Lattice constant a: theory against experiment

### rutile-type MnF2
| source | value | notes |
|---|---|---|
| optB88-vdW | 4.887 Å | calculated |
| DFT-PBE | 4.937 Å | calculated |
| HSEsol | 4.841 Å | calculated |
| rev-vdW-DF2 | 4.888 Å | calculated |
| DFT-HSE06 | 4.901 Å | calculated |
| DFT-PBEsol | 4.857 Å | calculated |
| RPBE | 5.03 Å | calculated |
| PBE0 | 4.899 Å | calculated |
| measured | 4.873 Å | tetragonal, distorted rutile |
| measured | 4.88 Å | rutile, X-ray diffraction |
| measured | 4.873 Å | rutile |

### Lu8CoIn3 (P63mc)
| source | value | notes |
|---|---|---|
| DFT-PBE | 10.14 Å | calculated |
| measured | 10.117 Å | X-ray powder diffraction |

### MgYNi4 (F-43m)
| source | value | notes |
|---|---|---|
| DFT-PBEsol | 6.905 Å | calculated |
| DFT-r2SCAN | 6.941 Å | calculated |
| measured | 7.023 Å | C15b, 298 K, phase in as-cast multiphase alloy, some Cu on Ni sites, XRD Rietveld refinement |

### CaMg2Sb2 (P-3m1)
| source | value | notes |
|---|---|---|
| DFT-PBE | 4.689 Å | calculated |
| DFT-PBEsol | 4.642 Å | calculated |
| DFT-r2SCAN | 4.662 Å | calculated |
| measured | 4.649 Å | polycrystal, powder X-ray diffraction |
| measured | 4.66 Å | CaAl2Si2 type, trigonal, literature diffraction |

### Nd3Co13B2 (P6/mmm)
| source | value | notes |
|---|---|---|
| DFT-PBE | 5.069 Å | calculated |
| measured | 5.072 Å | X-ray diffraction |
| measured | 5.088 Å | 298 K |
| measured | 5.102 Å | 295 K |

### InZr3C2 MAX phase
| source | value | notes |
|---|---|---|
| DFT-r2SCAN | 3.364 Å | calculated |
| measured | 3.352 Å | - |

### lacunar spinel GaNb4Se8
| source | value | notes |
|---|---|---|
| DFT-PBEsol | 10.36 Å | calculated |
| DFT-r2SCAN | 10.48 Å | calculated |
| DFT-PBE | 10.53 Å | calculated |
| measured | 10.414 Å | lacunar spinel, high-temperature cubic, single crystal, 70 K, single-crystal synchrotron XRD |
| measured | 10.42 Å | 300 K, synchrotron powder X-ray diffraction at ambient pressure |
| measured | 10.44 Å | powder, 300 K, X-ray diffraction |

### HfGeS (P4/nmm)
| source | value | notes |
|---|---|---|
| DFT-PBEsol | 3.585 Å | calculated |
| DFT-r2SCAN | 3.617 Å | calculated |
| measured | 3.61 Å | diffraction |

### Hf2Hg (I4/mmm)
| source | value | notes |
|---|---|---|
| DFT-PBEsol | 3.292 Å | calculated |
| measured | 3.345 Å | MoSi2 type |

### U3O8 (P-31m)
| source | value | notes |
|---|---|---|
| DFT-PBEsol | 6.401 Å | calculated |
| measured | 6.815 Å | diffraction |

### defect chalcopyrite CdGa2Te4 (I-4)
| source | value | notes |
|---|---|---|
| DFT (LDA) | 6.028 Å | calculated |
| DFT-PBE | 6.265 Å | calculated |
| DFT-r2SCAN | 6.221 Å | calculated |
| DFT-PBEsol | 6.103 Å | calculated |
| measured | 6.093 Å | thiogallate |
| measured | 6.08 Å | defect chalcopyrite, 298 K |

### Nb3Se12I (P4/mnc)
| source | value | notes |
|---|---|---|
| DFT-PBEsol | 9.402 Å | calculated |
| measured | 9.489 Å | tetragonal |
| measured | 9.489 Å | experimental cell quoted from earlier structure determination |

### Hf2CS MAX phase
| source | value | notes |
|---|---|---|
| DFT-r2SCAN | 3.374 Å | calculated |
| DFT-PBEsol | 3.351 Å | calculated |
| measured | 3.36 Å | MAX phase |
| measured | 3.369 Å | powder XRD |

### Y3Al2 (P42/mnm)
| source | value | notes |
|---|---|---|
| DFT-PBE | 8.244 Å | calculated |
| measured | 8.239 Å | - |

### TlNdTe2 (R-3m)
| source | value | notes |
|---|---|---|
| DFT-PBEsol | 4.478 Å | calculated |
| measured | 4.56 Å | α-NaFeO2 type |

### Ca3AsBr3 (Pm-3m)
| source | value | notes |
|---|---|---|
| DFT-r2SCAN | 5.928 Å | calculated |
| DFT-PBEsol | 5.862 Å | calculated |
| measured | 5.91 Å | - |